Calculated properties

TeO2 (Pmc21) / r2SCAN with spin–orbit coupling / electronic band gap at the r2SCAN+SOC level: 3.47 eV [experiment: TeO2 (amorphous): optical gap 3.37 eV]
CsNF6 (R-3m) / r2SCAN with spin–orbit coupling / electronic band gap at the r2SCAN+SOC level: 2.60 eV
CdSb2O6 (P-31m) / r2SCAN with spin–orbit coupling / electronic band gap at the r2SCAN+SOC level: 2.43 eV [experiment: optical gap 3.48 eV (at an unstated temperature, from a diffuse-reflectance Tauc plot, on a powder)]
InAlN2 (Pmc21) / r2SCAN with spin–orbit coupling / electronic band gap at the r2SCAN+SOC level: 1.78 eV [experiment: Al0.5In0.5N (alloy, wurtzite, P63mc): optical gap 2.56 eV (film, sputtered on sapphire, degenerate n-type 10^20-10^21 cm-3, Burstein-Moss shifted)]
NaGe3SbTe5 (R3m) / r2SCAN with spin–orbit coupling / electronic band gap at the r2SCAN+SOC level: 0.61 eV
TlScIn2Cl6 (R-3) / r2SCAN with spin–orbit coupling / electronic band gap at the r2SCAN+SOC level: 2.99 eV
Na3CuO2 (Ibam) / r2SCAN with spin–orbit coupling / electronic band gap at the r2SCAN+SOC level: 1.55 eV
Ca4BiI5 (C2/m) / r2SCAN with spin–orbit coupling / electronic band gap at the r2SCAN+SOC level: 1.34 eV